DFT results

* orthorhombic CH5FO4PSc (space group P212121): r2SCAN+rVV10 and r2SCAN maximum thickness-shear-mode (TSM) coupling coefficient k² 1.2 %, highest e_31,f under substrate clamping 0.14 C/m², maximum harvesting FOM (e_31,f)²/(ε_0ε_r) 0.38 GPa
* hexagonal GaSe (space group P-6m2), evaluated at temperature T = 300 K: r2SCAN+rVV10 phonon thermal conductivity 18 W/m·K, k_L (no isotope scattering) 19 W/m·K, lattice thermal conductivity of a polycrystal with 100 nm grains 7.9 W/m·K, thermal diffusivity α (lattice only) 11 mm²/s, C_V/V 1.59 MJ/(m³ K), heat-capacity-weighted relative anharmonic linewidth (% of phonon frequency) 0.70; vs observed: thermal conductivity = 16.2 W/(m K) (single crystal, in the basal plane, 300 K, read from curves of Guseinov & Rasulov 1966)
* Rh3In2S2 shandite: anisotropic Eliashberg theory in r2SCAN anisotropic Eliashberg T_c (r2SCAN, with any spin-orbit correction) 0.6 K
* monoclinic MgNiIr2 (space group C2/m): DFT (r2SCAN) ⟨V_Bader⟩(Mg) 5.0 Å3, ⟨V_Bader⟩(Ni) 12.6 Å3, ⟨V_Bader⟩(Ir) 18.8 Å3
* rhombohedral Y3ScO6 (space group R-3), (10-11) slab, top layer a half-occupied layer of Y, then O and O, from the bulk band edges: DFT (r2SCAN) surface EA 0.26 eV
* tetragonal ZnIn2S4 (space group I-4): DFT (r2SCAN) ρ_calc 4.15 g cm⁻³, decomposition energy ΔE_d (compound minus competing phases) 12 meV/atom, E_coh 3.40 eV/atom; vs observed: ZnIn2S4 ((III)a layered polytype, R3m): density = 4.42 g/cm³
* Pb2Mg(BO3)2 (space group C2/m): DFT (r2SCAN) number of electrons in occupied 2p states per O atom 5.0, barycentre of the filled part of the O 2p band referenced to the valence band edge E_v -3.00 eV
* orthorhombic Na2PbAt4 (space group Cmmm): r2SCAN+rVV10 VB1–VB2 splitting 0.37 eV
* rhombohedral SrMgAu4Al2 (space group R-3m): DFT (r2SCAN) ⟨V_Bader⟩(Sr) 19.4 Å3, ⟨V_Bader⟩(Mg) 5.1 Å3, ⟨V_Bader⟩(Au) 29.0 Å3, ⟨V_Bader⟩(Al) 10.0 Å3
* CaLa2Te3 (space group P-3m1): r2SCAN+rVV10 modulus of elasticity in shear 25 GPa, E 65 GPa
* orthorhombic La2Ga3 (space group Cmcm): DFT (r2SCAN) intraband plasma frequency 2.27 eV, Fermi-surface rms average of v_F 3.37 ×10⁵ m/s, electrical resistivity times electron MFP 33.4 ×10⁻¹⁶ Ω m², lowest plasma frequency ω_p 1.80 eV, max. plasma freq. 2.99 eV, ρλ along the most favorable axis 19.9 ×10⁻¹⁶ Ω m²
* YCu2Sb2 (space group P4/nmm), (104) surface: r2SCAN+rVV10 surface energy per unit area 0.54 J m⁻²